DFT results

1. Be15Rh2Li2 (R-3m, no. 166): DFT (PBE) bulk modulus 98 GPa
2. bcc Na: optB88-vdW bulk modulus 10 GPa [experiment: bulk modulus 6.8 GPa (experimental value quoted from Kittel's table)]
3. PaO2F (P3m1, no. 156): r2SCAN+rVV10 bulk modulus 156 GPa
4. PaCeBa2O6 (C2/m, no. 12): r2SCAN meta-GGA bulk modulus 115 GPa
5. GaInZnSe4 (I-4, no. 82): DFT (PBEsol) bulk modulus 39 GPa
6. LaOS (Cmce, no. 64): r2SCAN meta-GGA bulk modulus 93 GPa
7. GeSiC2 (P-4m2, no. 115), (100) in-plane biaxial strain of +1%: DFT (PBEsol) bulk modulus 190 GPa
8. PbRb (I41/acd, no. 142), spin polarization neglected: r2SCAN+rVV10 bulk modulus 13 GPa
9. Ga3P2As (P3m1, no. 156): DFT (PBEsol) bulk modulus 80 GPa
10. half-Heusler NiTiSi: DFT (PBEsol) bulk modulus 171 GPa
11. Li4SeS (R-3m, no. 166), SL with (m, n) = (1, 1): DFT (PBEsol) bulk modulus 39 GPa
12. HAlO2 (Pmn21): PET-OMAD-S (machine-learned potential) bulk modulus 173 GPa [experiment: bulk modulus 152 GPa (powder, static compression)]
13. BeCr2B6 (P6/mmm, no. 191): r2SCAN meta-GGA bulk modulus 217 GPa
14. Li8Te3S (Pm-3m, no. 221): PET-OMAD-S (machine-learned potential) bulk modulus 28 GPa
15. PbB2O3F2 (P21, no. 4): r2SCAN+rVV10 bulk modulus 102 GPa
16. WMo3 (P2/m): r2SCAN meta-GGA bulk modulus 284 GPa
17. In2CuCo (Fm-3m, no. 225): DFT (PBEsol) bulk modulus 127 GPa
18. Sn2Au2La (P4/nmm, no. 129): r2SCAN meta-GGA bulk modulus 86 GPa
19. Os3Hf4Mg2Li2 (I4/mmm, no. 139), spin polarization neglected: r2SCAN meta-GGA bulk modulus 65 GPa
20. Zn2EuBaSi2 (P-3m1, no. 164): r2SCAN meta-GGA bulk modulus 54 GPa
21. EuCN2 (Pnma, no. 62): r2SCAN meta-GGA bulk modulus 57 GPa
22. Nb2TiC3 (P-3m1, no. 164): r2SCAN meta-GGA bulk modulus 294 GPa
23. Nb (Im-3m, no. 229), at 2 GPa: DFT (PBEsol) bulk modulus 189 GPa [experiment: Nb (Im-3m) at ambient pressure: bulk modulus 170 GPa]
24. Mg2Ni3B (R-3m): r2SCAN meta-GGA bulk modulus 152 GPa